C10H22O2 in P21/c, monoclinic by r2SCAN+rVV10 => electron mass (along b) 1.9 m_e, electron mass (along a) 3.3 m_e, electron mass (normal to the ab plane) 17 m_e
Li2MoO4 in R-3, rhombohedral by DFT-r2SCAN => electron density of states mass 19 m_e, effective density of conduction states at 300 K 2.1e+21 per cm³, distance to the next conduction band 0.00 eV, hole mass 13 m_e, hole density of states mass 12 m_e, effective density of valence states at 300 K 1.1e+21 per cm³
TlMnCrCl6 in P312, trigonal by DFT-HSE06 => calculated band gap 2.74 eV
Cu5Ni7 in P3m1, trigonal by PET-OMat-S (machine-learned potential) => lowest optical phonon at the zone centre (negative if imaginary) 31.30 cm⁻¹
TaSe2 in R-3m, rhombohedral by HSE06+D3(BJ) => volume 20.4 Å³ per atom [lab value: TaSe2 (P63/mmc): volume 21.67 Å³/atom (diffraction)]
tetragonal perovskite SrTaO2N by r2SCAN+SOC => valence spin splitting 0.00 meV, valence spin splitting coefficient α 0.00 eV Å, conduction split off energy 0.35 eV, conduction spin splitting 0.00 meV, conduction spin splitting coefficient α 0.00 eV Å
NaFe4N4 in I4/m, tetragonal, (110) facet by DFT-PBEsol => surface energy 0.27 J/m²
Zn3AlRhO6 in R3m by DFT-HSE06 => calculated least direct gap 2.87 eV
TaRe3S5Te3 in Pm by MS-B86bl => density of states within about 0.4 eV of the Fermi level 0.264 states/eV per atom
La2Pd4Sn3Ge in P-4m2, tetragonal by DFT-r2SCAN => states at the Fermi level per eV per atom of its element (La 5d) 0.83, states at the Fermi level per eV per atom of its element (La 4f) 0.10, states at the Fermi level per eV per atom of its element (Pd 4d) 0.28, states at the Fermi level per eV per atom of its element (Sn 5s) 0.049, states at the Fermi level per eV per atom of its element (Sn 5p) 0.54, states at the Fermi level per eV per atom of its element (Ge 4s) 0.075
SrNbH5 in Pnnm, orthorhombic by DFT-r2SCAN => hole mass (along a) 0.96 m_e, hole mass (along c) 1.9 m_e, hole mass (along b) 24 m_e
Ca10Al6Si13N30 in P1, triclinic by DFT-r2SCAN => energy above hull 63 meV/atom, cohesive energy 5.60 eV/atom, density 3.25 g/cm³
As2Se3 in C2/m by r2SCAN+rVV10 and r2SCAN => strongest infrared line 91 cm-1, strongest infrared line's intensity 1113 km/mol, total infrared intensity 2858 km/mol, highest polar longitudinal frequency 255 cm-1
a-Sn0.37Zn0.34Si0.29O1.66 by r2SCAN with HSE06's shift (remark: a learned potential made the glass) => refractive index at 633 nm 1.851
LaY3Se4 in Pm-3m, cubic by PET-OMAD-S (machine-learned potential) => bulk modulus 82 GPa
(C2H10N2)(C4H2O4) in P-1, triclinic by r2SCAN+rVV10 => elastic constant (C11) 49.1 GPa, elastic constant (C12) 25.2 GPa, elastic constant (C13) 26.5 GPa, elastic constant (C22) 62.9 GPa, elastic constant (C23) 18.3 GPa, elastic constant (C33) 34.4 GPa